At the r2SCAN+rVV10 level, As$_{2}$BaNiRu [I$\bar{4}$m2, #119] shows a N(E) within ~0.2 eV of E$_{F}$ of 0.761 states/eV per atom.
At the r2SCAN+rVV10 level, ZrBi2 [I4/mcm] shows a volume of 26.3 Å3/atom.
At the r2SCAN+U level, CoHfLa$_{2}$O$_{6}$ [P2$_{1}$/c, #14] (temperature: 600 K) shows a phonon frequency below which 50% of the heat is carried of 47 cm⁻¹ and a phonon frequency below which 90% of the heat is carried of 167 cm⁻¹.
According to DFT (r2SCAN), Li$_{2}$O$_{3}$Re [R$\bar{3}$c, #167] has a net spin moment of 0.00 Bohr magnetons per atom.
At the HSE06 with spin–orbit coupling level, conduction electrons in AuCuGa$_{2}$S$_{4}$ [I$\bar{4}$, #82] shows a Seebeck coefficient (1e+18 cm⁻³ doping, 900 K) of -413 uV/K, a Seebeck coefficient (1e+19 cm⁻³ doping, 900 K) of -223 uV/K and a Seebeck coefficient (1e+20 cm⁻³ doping, 900 K) of -81 uV/K.
At the DFT (r2SCAN) level, UNi5 [F-43m] shows a U magnetic moment of -0.81 μ_B.
At the r2SCAN with HSE06 band edges level, $\mathrm{Co_{Cd}}$ in chalcopyrite CdP$_{2}$Si shows a PL FWHM (300 K, hole capture, initial charge -1) of 0.25 eV.
According to DFT (r2SCAN), AuS$_{2}$Sc$_{6}$Se$_{3}$ [C2/m, #12] has a bulk modulus K of 86 GPa.
At the r2SCAN+rVV10 level, α-Al (110)/sillenite bismuth silicon oxide (110), coincidence cell 3 (remark: this method failed a lab check: work of separation) shows an interfacial work of separation of 1.65 J/m².
At the DFT (r2SCAN) level, Ba2Fe3B5 [C2] shows an occupation n_5p per Ba atom of 5.9, a barium 5p band centre (filled states only, Fermi level at zero) of -13.44 eV, an occupation n_3d per Fe atom of 6.7, an iron 3d band centre (filled states only, Fermi level at zero) of -2.54 eV, an occupation n_2p per B atom of 2.8 and a boron 2p band centre (filled states only, Fermi level at zero) of -3.53 eV.
According to DFT-LDA, AuNiPd$_{4}$Sn$_{2}$ [Pmmm, #47] has a N(E) within ~0.2 eV of E$_{F}$ of 0.478 states/eV per atom.
According to DFT (r2SCAN), a (001) slab of CePd2As2 [I4/mmm, no. 139] (outermost layer half a layer of Ce, subsurface As) has a work function of 2.45 eV.
According to r2SCAN+U, Cs$_{2}$O$_{5}$PuRb [Immm, #71] has a Rb quadrupolar coupling constant C$_{Q}$ (absolute value) of 25.6 MHz and a highest NQR transition frequency for Rb of 12.9 MHz.
At the hybrid DFT (HSE06) level, the (0 1 0) surface plane of Ca$_{5}$S$_{6}$Sr [C2/m, #12] (6.0 Å thick) shows a calculated minimum direct energy gap of 2.260 eV.
According to DFT (r2SCAN), TiIrZn [P-3m1] (remark: metallic, and in good metals electrons carry most of the heat) has a bulk modulus divided by modulus of rigidity of 3.21, a P-wave velocity V$_{P}$ of 4.85 km s⁻¹, a shear wave velocity of 2.28 km s⁻¹, an average elastic wave velocity v$_{m}$ of 2.56 km s⁻¹, a Debye characteristic temperature of 313 K and a κ$_{min}$ of 0.88 W m-1 K-1.
At the hybrid DFT (HSE06) level, Ga vacancy in InGa2N3 [Cmc21] (remark: further charges may be stable) shows a (−/2−) thermodynamic transition level above the valence band edge of 1.64 eV and a (−/2−) thermodynamic transition level below the conduction band edge of 0.53 eV.
At the r2SCAN with spin–orbit coupling level, conduction electrons in Ag$_{3}$P$_{7}$Si [P2$_{1}$/m, #11] (remark: The undoped crystal's own electrons and holes change the coefficient by 10 μV/K or more up to 10¹⁸ per cm³ at 600 K and up to 10¹⁹ at 900 K, and the second set's often at heavier doping and lower temperature too. Those values hang on the gap, and on giving electrons and holes the same relaxation time. r2SCAN usually makes a gap too narrow. HSE06 gives these bands a gap of 0.96 eV) shows a max. power factor/τ (T = 300 K) of 8.4 ×10¹⁰ W/(m K² s), a max. power factor/τ (T = 600 K) of 22 ×10¹⁰ W/(m K² s) and a max. power factor/τ (T = 900 K) of 35 ×10¹⁰ W/(m K² s).
At the r2SCAN+U level, CuPdP2O7 [C2] shows a calculated energy gap of 1.38 eV.
At the DFT (r2SCAN) level, hafnium oxide with a CaLa overlayer (remark: a learned potential made the glass) shows a vacuum WF of the gate electrode with the dielectric removed of 2.80 eV.
According to HSE06+D3(BJ), Zr2Ta2SeSTe6 [P3m1] (1 + 1 superlattice) (remark: doubtful: it includes the strain energy of another functional's geometry) has a formation energy from the elements of -0.84 eV per atom.
At the MACE-MPA-0 (machine-learned potential) level, Ge$_{2}$Mn$_{2}$STe$_{3}$ [R3m, #160] (remark: not the ground state) shows a Hill shear modulus of 19.19 GPa, a Young's modulus (Voigt–Reuss–Hill average) of 50.68 GPa, an elastic tensor component C$_{11}$ of 76.90 GPa, an elastic tensor component C$_{12}$ of 29.62 GPa, an elastic tensor component C$_{13}$ of 35.24 GPa and an elastic tensor component C$_{33}$ of 70.25 GPa.
At the r2SCAN+rVV10 level, AgCaSbTe$_{3}$ [P2$_{1}$/m, #11] shows a C$_{11}$ of 42.0 GPa, a C$_{12}$ of 23.9 GPa, a C$_{13}$ of 35.7 GPa, a C$_{22}$ of 78.4 GPa, a C$_{23}$ of 28.1 GPa and a C$_{33}$ of 61.4 GPa.
At the r2SCAN+rVV10 with HSE06 band edges level, Mo0.5W0.5Se2 on MoS2 (remark: this method failed a lab check: barrier for holes) shows a barrier height for holes going from the bottom layer to the top layer of -0.793 eV.
At the DFT (r2SCAN) level, InTe [Fm$\bar{3}$m, #225] shows an electron–phonon coupling constant λ of 0.79, a percentage of the electron-phonon coupling constant λ from the three lowest branches of 62 %, a superconducting transition temperature of 3.3 K, a T$_{c}$ (anisotropic) of 3.4 K, a McMillan superconducting critical temperature of 3.5 K and a T$_{c}$^AD of 3.6 K. As measured, InTe (Fm-3m) has an electron–phonon coupling constant of 0.63 (cubic rocksalt, by McMillan's formula, specific heat with McMillan formula) and a superconducting temperature of 2.2 K (B1).